DFT results

Formula & Space group & Case & Functional & Remark & Result & measured \\
\hline
Cu2CdSiSe4 & Pmn21 & - & r²SCAN+SOC & The undoped crystal's own electrons and holes change the coefficient by 10 μV/K or more up to 10¹⁸ per cm³ at 900 K, and the second set's often at heavier doping and lower temperature too. Those values hang on the gap, and on giving electrons and holes the same relaxation time. r2SCAN usually makes a gap too narrow. HSE06 gives these bands a gap of 1.53 eV & intrinsic thermopower at 600 K with a scattering rate proportional to the density of states -646 uV/K; intrinsic thermopower at 900 K with a scattering rate proportional to the density of states -418 uV/K & - \\
Zr0.7Si0.2Ta0.1O2.05 glass & - & - & r²SCAN+rVV10 & a learned potential made the glass & density ρ 5.145 g/cm^3; Young's modulus E 117 GPa; average number of nearest neighbors per cation 5.85; average bond distance 2.046 angstrom; ΔEf -3.43 eV atom⁻¹ & - \\
germanium ditelluride (GeTe2) & Fdd2 & -3% biaxial strain in the (001) plane & GGA-PBEsol & without LO-TO splitting & ω_max(Γ) 257 1/cm & - \\
LiAgGa2Se4 & I-4 & - & HSE & - & calculated energy band gap 2.31 eV & Li0.5Ag0.5GaSe2 (alloy, I-42d): band gap 2.2 eV \\